Calculated properties

Calculations on Pd2CuAl (P4/mmm) with r2SCAN yield a (ρλ)_max (worst transport axis) of 20.2 ×10⁻¹⁶ Ω m². With r2SCAN, we obtain for Ni7Ir3 (C2/m) a ρ_calc of 13.83 g/cm³, a formation energy ΔE_cp relative to the most competing phases of 50 meV atom⁻¹, an atomization energy per atom of 5.36 eV/atom and a DOS(E_F) of 1.22 per eV per atom. With r2SCAN + SOC, we obtain for electrons in AgGaOS (P21/c) a peak τ-scaled power factor σS²/τ at 900 K under the constraint abs(S) ≥ 100 μV K⁻¹ of 12 ×10¹⁰ W/(m K² s). Calculations on La2PtGe3 (Pmm2) with r2SCAN yield a bulk elastic modulus of 89 GPa. Calculations on the monoclinic HfZrO4(001) [ferroelectric hafnia (100)]/GeS(001) heterointerface with r2SCAN+rVV10 with HSE06 band edges yield a VBO (HfZrO4 relative to GeS) of -3.11 eV and a CBO (HfZrO4 relative to GeS) of 0.918 eV. Calculations on Ca3ScIn4 (P4/mmm, No. 123) with r2SCAN yield a width of the hyperbolic frequency range of 0.00 eV and an average imaginary part of the interband relative permittivity (800–2500 nm) of 30. With PBEsol, we obtain for Zn2Ga3AlO8 (R-3m, No. 166) an average electron effective mass of 0.26 m_0. With PBEsol, we obtain for GaGeBi2 (Fm-3m, No. 225) a cell volume per atom of 24.2 A^3/atom. Calculations on the point defect In_W in 2H-WS2 (in the growth that favours it most) with r2SCAN+rVV10 with HSE06 band edges (remark: further charges may be stable) yield a formation energy E_f of the defect with charge +1 for a Fermi level at the top of the valence band of 4.48 eV, a formation energy E_f of the defect with charge 0 for a Fermi level at the top of the valence band of 4.22 eV and a formation energy E_f of the defect with charge -1 for a Fermi level at the top of the valence band of 4.66 eV. With PBEsol, we obtain for NaAlSi (P4/nmm, No. 129) (+1% biaxial strain in the (001) plane) (remark: without LO-TO splitting) a highest Γ-point phonon frequency of 392 1/cm. Calculations on MgPd5Al (P4/mmm, No. 123) with r2SCAN yield a ΔE_f of -0.54 eV/atom. With HSE06, we obtain for LaY2Cu2Al7 (C2/m, No. 12) a mean density of states in a window of roughly ±0.4 eV centred on E_F of 0.328 states/eV per atom. With r2SCAN, we obtain for Y6In2ON (Fm-3m) a ⟨q_Bader⟩(Y) of 1.41 e, a ⟨q_Bader⟩(In) of -2.37 e, a ⟨q_Bader⟩(O) of -1.60 e and a ⟨q_Bader⟩(N) of -2.13 e. Calculations on Mg14MnCrO16 (Pmmm) with r2SCAN+U shifted to the HSE06 gap yield a static refractive index n(0) of 1.75, an ε_inf of 3.05, a n at 589 nm of 1.77, an optical anisotropy Δn in the long-wavelength limit of 0.018, a Δn(589 nm) of 0.021 and a direct absorption onset at α = 1 μm⁻¹ of 2.80 eV. With r2SCAN, we obtain for Ta2Mn3Fe (P4/mmm, No. 123) a cell volume per atom of 13.9 A^3/atom. Calculations on Sb2Se3 (P21/m) with r2SCAN+rVV10 yield a convex hull distance ΔE_hull of 43 meV atom⁻¹, an atomization energy per atom of 2.98 eV/atom, a ρ_calc of 5.65 g/cm³ and an energy of formation including the spin-orbit interaction of -0.237 eV/atom. When Sb2Se3 (Pnma) is measured, the cohesive energy is 2.82 eV per atom (heats of formation) and the formation enthalpy is -0.2651 eV/atom (powder, 298.15 K, direct-synthesis block calorimetry). When Sb2Se3 (orthorhombic, Pnma) is measured, the density is 5.81 g/cm³.